DFT results

tetragonal CaZnPF in #129 | r2SCAN | mean Bader basin volume (Ca) 12.5 Å³ | mean Bader basin volume (Zn) 12.8 Å³ | mean Bader basin volume (P) 27.0 Å³ | mean Bader basin volume (F) 13.1 Å³
tetragonal Sr2Pt3CuGe4 in #115 | r2SCAN | unscreened plasma energy of free electrons 4.72 eV | least unscreened plasma energy over polarisations 3.36 eV | lowest plasmon 13.19 eV | plasmonic quality −ε1/ε2 at 633 nm 0.69 | sunlight absorbed by an opaque piece 36 % | daylight through a 10 nm film 38 %
orthorhombic MgCu5Zn2 in #71 | r2SCAN | mean Bader basin volume (Mg) 5.7 Å³ | mean Bader basin volume (Cu) 13.9 Å³ | mean Bader basin volume (Zn) 14.2 Å³
tetragonal Cu6TaVS8 in #115 | r2SCAN | electron Frohlich coupling 0.184 | electron polaron binding 8.2 meV | electron polaron mass 1.8 m_e | hole Frohlich coupling 0.135 | hole polaron binding 6.0 meV | hole polaron mass 0.91 m_e
α-polonium | r²SCAN+rVV10 | unscreened plasma energy of free electrons 10.89 eV | lowest plasmon 5.38 eV | plasmonic quality −ε1/ε2 at 633 nm 17 | sunlight absorbed by an opaque piece 2 % | daylight through a 10 nm film 33 % | mean interband ε2 from 800 to 2500 nm 2.0
orthorhombic Mg4Sc4ZnAg in #65 | HSE06 | lowest optical phonon at the zone centre (negative if imaginary) 47.05 cm⁻¹
C2H6N4O4PRb in Fdd2 | r²SCAN+rVV10 | volume 10.2 Å³ per atom
monoclinic PbHfSiO5 in #15, biaxially strained by +1.5% in the (100) plane | HSE06 | calculated smallest direct gap 4.919 eV | hole mass (harmonic mean over directions) 1.300 m_e
rhombohedral KBa2AgBr6 in #146 | PBEsol | lowest optical phonon at the zone centre (negative if imaginary) 36.54 cm⁻¹ | mean electronic relative permittivity 3.264 | long-wavelength refractive index (mean over directions) 1.806 | birefringence (extraordinary less ordinary index) -0.018
rhombohedral silver indium selenide in #166 | HSE06 | density of states within about 0.4 eV of the Fermi level 0.216 states/eV per atom
delafossite PdCoO2 in #166, under uniaxial strain of +1.5% in the [0001] direction, other dimensions fixed | PBEsol+DMFT | calculated band gap 0.00 eV; vs experiment: unstrained PdCoO2 (R-3m): band gap = 0 eV (a metal, no gap)
orthorhombic HoCoGe in #62 | r2SCAN | electrons per atom (filled shells, Ge 4p) 3.2 | band centre from the Fermi level (filled shells, Ge 4p) -2.94 eV
hexagonal Sm3AgSiS7 in #173 | r2SCAN (remark: signs depend on the cell's orientation) | electrons' part of the Pockels coefficient (r33) 0.51 pm/V | electrons' part of the Pockels coefficient (r13) 0.13 pm/V | electrons' part of the Pockels coefficient (r41) 0.00 pm/V | electrons' part of the Pockels coefficient (r51) 0.13 pm/V
orthorhombic tin telluride in #62, two-dimensional crystal, N = 2 layers | r²SCAN+rVV10 | cleavage energy 0.53 J/m²
monoclinic Ca3Y2ScSe6 in #12 | r2SCAN | colour CIELAB (L*) 35 | colour CIELAB (a*) 21 | colour CIELAB (b*) -5 | colour CIELAB (C*) 21
ceria (CeO2) in #225 | r²SCAN+D3 (remark: without LO-TO splitting) | highest zone-center phonon 440 cm⁻¹; vs experiment: highest zone-centre phonon = 464 cm⁻¹ (cubic fluorite, ceramic, 300 K, Raman scattering)
Fe7Si in I4/mmm | SCAN+rVV10 (remark: doubtful: it includes the strain energy of another functional's geometry) | formation energy -0.16 eV per atom
trigonal TaSn2SSe5 in #156 | optB88-vdW | density of states within about 0.4 eV of the Fermi level 0.280 states/eV per atom
orthorhombic DyCo(CN)6·4H2O in #63 | HSE06 (remark: 4f levels left out) | calculated band gap 6.76 eV
trigonal Mg6Pd2Cu in #164 | r2SCAN | formation energy -0.34 eV per atom
orthorhombic tantalum diselenide in #42, biaxially strained by -2% in the (010) plane | HSEsol+SOC | calculated band gap 0.00 eV; vs experiment: unstrained TaSe2 (P63/mmc): band gap = 0 eV (a metal, no gap)
monoclinic Ba2ZnSbP in #11 | r2SCAN | rms displacement along one axis (Ba, 0 K) 4.3 pm | rms displacement along one axis (Ba, 300 K) 11.9 pm
NaCl-type hafnium carbide | r2SCAN | mean Bader basin volume (Hf) 11.1 Å³ | mean Bader basin volume (C) 13.9 Å³
triclinic C10H17Cl3CuN4O in #2 | r²SCAN+rVV10 | distance to the next valence band of its spin 0.29 eV
monoclinic tellurium dioxide in #15, at a temperature of 600 K | r²SCAN+rVV10 | frequency below which heat is carried (50%) 59 cm-1 | frequency below which heat is carried (90%) 333 cm-1
orthorhombic barium fluoride in #62 | LDA (remark: without LO-TO splitting) | highest zone-center phonon 354 cm⁻¹; vs experiment: BaF2 (fluorite, Fm-3m): highest zone-centre phonon = 240.9 cm⁻¹ (single crystal, 300 K, Raman spectroscopy)
TiNiCuSi2 in I-4m2 | PBEsol | bulk modulus 170 GPa
EuNbF6 in R-3m | r2SCAN | electrons per atom (filled shells, Eu 5d) 0.6 | band centre from the valence band top (filled shells, Eu 5d) -7.49 eV | electrons per atom (filled shells, Eu 4f) 6.8 | band centre from the valence band top (filled shells, Eu 4f) -0.14 eV | electrons per atom (filled shells, Nb 4d) 2.6 | band centre from the valence band top (filled shells, Nb 4d) -5.62 eV
tetragonal RbLi2H3 in #139 | r²SCAN shifted to the HSE06 gap | refractive index at 589 nm (across c) 1.80 | refractive index at 589 nm (along c) 1.77
monoclinic Sc3FeAg in #11 | r2SCAN (remark: metallic, and in good metals electrons carry most of the heat) | bulk over shear modulus 2.58 | longitudinal sound speed 4.74 km/s | transverse sound speed 2.40 km/s | mean sound speed 2.69 km/s | Debye temperature 293 K | minimum lattice thermal conductivity 0.71 W/(m K)
trigonal NaGeSbTe3 in #156 | r²SCAN+rVV10 | calculated band gap 0.95 eV
Y2Hf2N3 in C2/m, (31-1) surface, ending in Hf over Y2N3 | r2SCAN | outer atoms move out from slab middle (Hf) -0.15 Å